{"formula": "Ca2ZnCu11Ge4", "sg": "I4/mmm", "xc": "DFT-HSE06", "formation energy per atom [eV per atom]": -0.21}
{"formula": "B4CO4", "sg": "No. 82", "case": "at a pressure of 10 GPa", "xc": "LC-ωPBE", "computed bandgap energy [eV]": 12.65}
{"formula": "PrRe4Si2", "sg": "No. 65", "xc": "DFT-r2SCAN", "formation energy per atom [eV per atom]": -0.46}
{"formula": "LaNO2Sc2", "sg": "No. 164", "xc": "DFT-r2SCAN", "Vzz at the N nucleus [×10²¹ V/m²]": -0.49, "quadrupole asymmetry parameter for nitrogen": 0.00, "N NQCC (absolute value) [MHz]": 0.240, "highest ν_NQR(N) [MHz]": 0.180}
{"formula": "MnO6TaW", "sg": "No. 102", "case": "300 K", "xc": "r2SCAN+U", "median mean free path of heat-carrying phonons [nm]": 35, "median heat-carrier speed [km s⁻¹]": 3.0, "median relaxation time of heat-carrying phonons [ps]": 9.1}
{"formula": "Au2S", "sg": "No. 129", "xc": "r2SCAN+rVV10", "N_5d(EF) of Au in states/(eV·Au atom)": 0.004, "N_3p(EF) of S in states/(eV·S atom)": 0.005}
{"formula": "CaN2W", "sg": "No. 160", "xc": "DFT-HSE06", "computed smallest direct gap [eV]": 1.90}
{"formula": "CuSrZn11", "sg": "No. 12", "xc": "DFT-r2SCAN", "Cu NQCC (absolute value) [MHz]": 2.58, "highest ν_NQR(Cu) [MHz]": 1.34}
{"formula": "amorphous Si35N30C20H15 at 2.798 g/cm³", "xc": "DFT-r2SCAN", "remark": "a learned potential made the glass", "ε(0)": 8.531}
{"formula": "In2PtY5", "sg": "No. 55", "xc": "DFT-r2SCAN", "absorption cross section per unit volume of a small sphere in water from 400 to 700 nm [μm²/μm³]": 23, "absorption cross section per unit volume of a small sphere in water from 700 to 1350 nm [μm²/μm³]": 6.1}
{"formula": "HgSc2Se4", "sg": "No. 111", "xc": "DFT-PBEsol", "remark": "without LO-TO splitting", "highest optical phonon frequency at Γ [cm-1]": 285}
{"formula": "AuBaLaTe3", "sg": "No. 11", "xc": "r2SCAN+rVV10 shifted to the HSE06 gap", "refractive index at 589 nm for light polarized at 7° to a": 3.24, "index of refraction for b-polarized light (589 nm)": 3.37, "refractive index at 589 nm for light polarized nearly perpendicular to the ab plane": 3.38}
{"formula": "InPd2Y6", "sg": "No. 71", "xc": "DFT-r2SCAN", "ε2 at 0.5 eV excluding the intraband (Drude) term": 59, "ε2 at 0.75 eV excluding the intraband (Drude) term": 46, "ε2 at 1 eV excluding the intraband (Drude) term": 38, "ε2 at 1.25 eV excluding the intraband (Drude) term": 32, "ε2 at 1.5 eV excluding the intraband (Drude) term": 25, "ε2 at 2 eV excluding the intraband (Drude) term": 16}
{"formula": "B2O3-II", "measured": "bulk modulus = 169.9 GPa (XRD equation of state)", "xc": "DFT-r2SCAN", "bulk modulus B [GPa]": 174}
{"formula": "cubic CdSe", "sg": "No. 216", "case": "point defect V_Se, defect formation energy minimized over growth conditions", "xc": "r2SCAN+rVV10 with HSE06 band edges", "E_form (EF at midgap) [eV]": 1.19}
{"formula": "SrCa2O3", "sg": "Immm", "xc": "DFT-PBEsol", "polycrystalline shear wave velocity [km s⁻¹]": 2.644, "elastic Debye temperature θD [K]": 355.5}